HSE06 run on trigonal PtSi4C4Sn (P3m1) finished: wavenumber of the lowest-lying optical phonon at the Brillouin zone centre (negative if imaginary) = 43.74 cm⁻¹
HSE06 + SOC run on monoclinic Te2O5 (P2_1), mobile holes (h⁺) finished: thermopower at 300 K for a doping level of 1e+18 cm⁻³ = 688 uV/K, thermopower at 300 K for a doping level of 1e+19 cm⁻³ = 490 uV/K, thermopower at 300 K for a doping level of 1e+20 cm⁻³ = 294 uV/K, thermopower at 300 K for a doping level of 1e+21 cm⁻³ = 110 uV/K
r2SCAN+rVV10 run on monoclinic SrBi2O4 (C2/m) (remark: without LO-TO splitting) finished: ω_max(Γ) = 677 cm⁻¹
r2SCAN run on orthorhombic Cr2GaGe (Cmmm) finished: magnetic moment per atom = 0.1 μB/atom
r2SCAN run on Ti5RhSb2 (I4/mcm), (101) surface, ending in half a plane of TiRh over Ti finished: outward relaxation of surface Ti atoms relative to the slab center = -0.29 Å, outward relaxation of surface Rh atoms relative to the slab center = 0.00 Å
r2SCAN run on Mn3Ni9Ga3Al (Pm-3m) finished: absorption cross section per unit volume of a small sphere in water from 400 to 700 nm = 19 μm²/μm³, absorption cross section per unit volume of a small sphere in water from 700 to 1350 nm = 8.2 μm²/μm³
PBEsol+DMFT run on monoclinic MoVPt2S8 (P2) finished: highest long-lived on-site d-electron moment in the paramagnetic (PM) phase = 0.802 μB, largest unscreened (instantaneous) d-shell local moment = 1.924 μB, quasiparticle mass enhancement = 1.715
DD-RSH-CAM run on beta-Si3N4, P_N defect, site 6h at 0.33 0.3 0.25 finished: emission bandwidth at 300 K for electron capture by a center of charge +1 = 0.71 eV
r2SCAN+rVV10 run on triclinic C12H12N10NiO4S2 (P-1) finished: C24 = 1.8 GPa, C25 = 7.6 GPa, C26 = 9.5 GPa, C34 = 4.5 GPa, C35 = 7.1 GPa, C36 = 3.1 GPa
HSE06 run on cubic V2CrFe (Fm-3m) finished: heat of formation = 0.3 eV per atom
r2SCAN run on tetragonal W2Fe5SiB2 (P4/mbm) finished: minimum Fe–B interatomic distance = 2.04 Å, minimum Fe–Si interatomic distance = 2.36 Å, minimum W–B interatomic distance = 2.42 Å
r2SCAN+rVV10 shifted to the HSE06 gap run on Bi2SeSI2 (Pm) finished: refractive index n (λ → ∞) = 2.91, high-frequency dielectric constant ε∞ = 8.46, n at 589 nm = 3.35, long-wavelength Δn = 0.243, birefringence at a wavelength of 589 nm = 0.397, direct absorption onset at α = 1 μm⁻¹ = 2.37 eV
HSE06 run on monoclinic CaLaBiFeO6 (Pc) finished: maximum absolute local magnetic moment on Fe (atomic-sphere integration) = 3.96 μB, maximum absolute local magnetic moment on Bi (atomic-sphere integration) = 0.11 μB
r2SCAN with HSE06 band edges run on orthorhombic SrSnO3 (Pnma), Sr_i defect, in the growth that favours it most (remark: further charges may be stable) finished: formation energy E_f of the defect with charge +2 for a Fermi level at the top of the valence band = 0.06 eV, formation energy E_f of the defect with charge +1 for a Fermi level at the top of the valence band = 3.51 eV, formation energy E_f of the defect with charge 0 for a Fermi level at the top of the valence band = 7.03 eV
r2SCAN run on TaV2B4 (Immm) finished: D(EF) with spin-orbit interaction = 0.37 per eV per atom, cohesion energy calculated with SO coupling = 6.79 eV per atom
r2SCAN run on VO2(R), -2.25% uniaxial strain along [110] finished: magnetic moment per atom = 0.3 μB/atom
r2SCAN run on tetragonal RuRh2Pt (I-4m2) finished: D(EF) with spin-orbit interaction = 1.13 per eV per atom, cohesion energy calculated with SO coupling = 5.44 eV per atom
r2SCAN run on tetragonal CaIrPN (P4/nmm) finished: compression modulus = 158 GPa
r2SCAN+rVV10 run on monoclinic SnP (C2/m) finished: mass per unit volume = 4.881 g cm⁻³, mean NN distance = 2.549 Å, lattice parameter a = 16.07 Å, lattice constant b = 3.931 Å, lattice parameter c = 9.753 Å, β angle of the conventional unit cell = 97.48 degrees [experimental value: SnP (hexagonal): density = 4.98 g/cm³ (298 K)]
r2SCAN run on rhombohedral Zr2Ni3Si (R-3m) finished: energy width ΔE of the hyperbolic window = 0.00 eV, average interband contribution to Im(ε) in the 800–2500 nm range = 45
r2SCAN+rVV10 run on triclinic C9H11Cu2N15 (P-1) finished: magnetic moment per atom = 0.0 μB/atom
r2SCAN run on Rb3CaCd2F9 (P-3m1) finished: calculated minimum direct band gap = 5.04 eV
r2SCAN run on rhombohedral Ti2ZnSb3 (R3m) finished: mass per unit volume = 6.08 g cm⁻³, signed distance to the hull of all other phases (positive above) = 118 meV/atom, E_coh = 3.37 eV per atom, density of states at the Fermi energy = 0.39 per eV per atom
ensemble Monte Carlo (on r2SCAN's valleys corrected by HSE06) run on rhombohedral ZnAlSbTe (R3m) finished: electron drift velocity under an applied field of 100 kV/cm = 0.65 10⁷ cm/s
r2SCAN run on hexagonal MgZr4SnC2 (P-6m2) finished: imaginary part of the dielectric constant due to interband transitions at 3 eV = 11, imaginary part of the dielectric constant due to interband transitions at 5 eV = 11
HSEsol run on orthorhombic KGaTe2 (Cccm) finished: effective mass of electrons = 0.90 m_e
HSE06 + SOC run on YAlC (Cmcm), electrons finished: thermopower at 300 K for a doping level of 1e+18 cm⁻³ = -9 uV/K, thermopower at 300 K for a doping level of 1e+19 cm⁻³ = -9 uV/K, thermopower at 300 K for a doping level of 1e+20 cm⁻³ = -8 uV/K, thermopower at 300 K for a doping level of 1e+21 cm⁻³ = -5 uV/K
PBEsol run on NiAl3 (P63/mmc) finished: atomic volume = 14 Å³/atom
r2SCAN+rVV10 with HSE06 band edges run on cubic La(111) on top of Cu3PSe4(010) (remark: this method failed a lab check: a barrier's change between two metals on one substrate) finished: electron barrier height = 0.08 eV, hole barrier height = 0.99 eV
r2SCAN+rVV10 run on WZ InP finished: atomic volume = 25 Å³/atom [experimental value: InP (F-43m): volume = 25.27 Å³/atom (diffraction)]
r2SCAN+U run on tetragonal NiAlCrO4 (P4_1), at 600 K finished: lattice contribution to the thermal conductivity = 4.8 W/m-K, phonon thermal conductivity of the isotopically pure crystal = 4.8 W/m-K, lattice thermal conductivity at a grain size of 100 nm = 4.1 W/m-K, lattice contribution to the thermal diffusivity = 1.3 mm²/s, CV per unit volume = 3.81 MJ/(m³ K), heat-capacity-weighted anharmonic linewidth-to-frequency ratio in percent = 2.2
r2SCAN run on orthorhombic Y2CuGe6 (Amm2) finished: absorption cross section per unit volume of a small sphere in water from 400 to 700 nm = 13 μm²/μm³, absorption cross section per unit volume of a small sphere in water from 700 to 1350 nm = 3.5 μm²/μm³